Calculated properties

- Sr2MnPbTe4 in P2/m, lattice parameters set to Sr2CaPbTe4 values: HSE06 maximum atom-resolved spin moment 4.797 Bohr magnetons
- caesium manganese bromide (CsMnBr3) in P6_3/mmc: DD-r2SCANH (remark: not the ground state) maximum atom-resolved spin moment 4.703 Bohr magnetons [measured: ordered moment 3.3 μB (for Mn, neutron diffraction)]
- Rb3FeO4 in I4/mmm, on the lattice of K3FeO4: LDA maximum atom-resolved spin moment 2.668 Bohr magnetons
- rhombohedral BiFeO3 in R3c, +1% biaxial strain in the (11-20) plane: WC maximum atom-resolved spin moment 3.614 Bohr magnetons [measured: unstrained BiFeO3 (R3c): ordered moment 3.75 μB (for Fe)]